Computed values

[DFT (PBEsol)] tetragonal Ti₄CrGa₁₄Ge in I4/m: density = 7.16 g/cm³, energy above competing phases = 37 meV/atom, states at Fermi level = 0.41 per eV per atom
[HSE06 hybrid DFT] monoclinic Fe₅O₂F₈ in P2₁: sizes of the largest moments within atomic spheres (Fe) = 3.90 μB, sizes of the largest moments within atomic spheres (O) = 0.20 μB
[r2SCAN meta-GGA] monoclinic MgAg₄Au in C2/m: absorption of a small sphere in water (400 to 700 nm) = 33 μm²/μm³, absorption of a small sphere in water (700 to 1350 nm) = 0.93 μm²/μm³
[r2SCAN+rVV10] monoclinic RbBaCrS₄ in P2₁/m: magnetisation = 0.061 T, spin polarisation at Fermi level = 100 %
[r2SCAN with HSE06 band edges] alpha-strontium phosphate, point defect Ba_Sr, 3a site, fractional coordinates 0, 0, 0, growth limit where the defect forms most readily (remark: further charges may be stable): formation energy with Fermi level at valence band top (charge 0) = 0.39 eV
[r2SCAN meta-GGA] L12 Ti3Al in Pm-3m: formation energy = -0.27 eV per atom; vs experiment: Ti3Al (P63/mmc): formation enthalpy -100 kJ/mol
[r2SCAN meta-GGA] CaSnSiS4 in P21/m: r2SCAN gap without the coupling = 2.16 eV
[r2SCAN meta-GGA] orthorhombic CsMgPdF₆ in Imma: electron density of states mass = 8.2 m_e, effective density of conduction states at 300 K = 5.9e+20 per cm³, distance to the next conduction band of its spin = 0.01 eV, hole mass = 3.0 m_e, hole density of states mass = 5.9 m_e, effective density of valence states at 300 K = 3.6e+20 per cm³
[r2SCAN meta-GGA] SnSi2 in I41/amd: volume = 24.6 Å³ per atom
[r2SCAN meta-GGA] Ca3CuGa3 in C2/m: formation energy = -0.45 eV per atom
[r2SCAN+U+rVV10] MnGeO2Br in P21/m: calculated least direct gap = 1.13 eV
[B3PW91] stannite Cu₂HgSnTe₄, point defect Mn_Hg, 1/4 substitution (remark: doubtful): calculated gap between filled and empty levels = 0.186 eV
[r2SCAN meta-GGA] Zr8C3ON3 in R-3m: absorption of a small sphere in water (400 to 700 nm) = 26 μm²/μm³, absorption of a small sphere in water (700 to 1350 nm) = 6.4 μm²/μm³
[r2SCAN+rVV10] orthorhombic Ca₂Sb₃ in Pnna: electrons per atom (filled shells, Sb 5s) = 1.8, band centre from the Fermi level (filled shells, Sb 5s) = -9.19 eV, electrons per atom (filled shells, Sb 5p) = 4.0, band centre from the Fermi level (filled shells, Sb 5p) = -2.55 eV
[DD-RSH-CAM] monoclinic Ca₂(C₂O₄)Cl₂·2H₂O in C2/m, point defect N_O, 8j site at (0.11, 0.32, 0.99): transition level above valence band (+1/0) = 4.13 eV, transition level below conduction band (+1/0) = 3.52 eV, transition level above valence band (0/-1) = 4.78 eV, transition level below conduction band (0/-1) = 2.87 eV
[r2SCAN+rVV10] rhombohedral K₄NaCe₃S₈ in R3̄m: states at the Fermi level per eV per atom of its element (Ce 5d) = 0.007, states at the Fermi level per eV per atom of its element (Ce 4f) = 4.86, states at the Fermi level per eV per atom of its element (S 3p) = 0.004
[r2SCAN meta-GGA] Mg3PtGa3Si2 in P-62m: nearest neighbours (Ga–Si) = 2.54 Å, nearest neighbours (Pt–Ga) = 2.61 Å, nearest neighbours (Mg–Pt) = 2.69 Å
[r2SCAN+U+rVV10] KTl2VCl5 in Immm: nearest neighbours (V–Cl) = 2.41 Å, nearest neighbours (Tl–Cl) = 3.10 Å, nearest neighbours (K–Cl) = 3.48 Å
[AM05] orthorhombic Ti₂TaW₃ in Cmmm: calculated band gap = 0.00 eV
[HSE06 hybrid DFT] CuBC4N4 in P-43m, Ga substituting for N, 1 in 16: lattice constant a = 5.516 Å, mean distance from the doped site to its nearest neighbour = 1.901 Å, change in volume per atom = 4.225 %
[r2SCAN meta-GGA] orthorhombic MgZr₂O₅ in Cmcm: energy above hull = 54 meV/atom, cohesive energy = 6.91 eV/atom, density = 4.42 g/cm³
[HSE06 hybrid DFT] orthorhombic Zn₂PN₃ in Cmc2₁, Zn 2p3/2 core electrons: binding energy from the valence band top = 1017.33 eV
[r2SCAN meta-GGA] tetragonal Mg₃Ag₁₂Ga in P4/mmm: calculated band gap = 0.00 eV
[r2SCAN with HSE06 band edges] Sc4SeS5 in C2/m, Cl on S's site, site 4i at 0.34 0 0.67, in the growth that favours it most (remark: Its formation energy is below zero at every Fermi level, so either the crystal takes up this defect in bulk, or a competing phase that would limit it isn't listed): formation energy with Fermi level at valence band top (charge +1) = -1.86 eV, formation energy with Fermi level at valence band top (charge 0) = -0.89 eV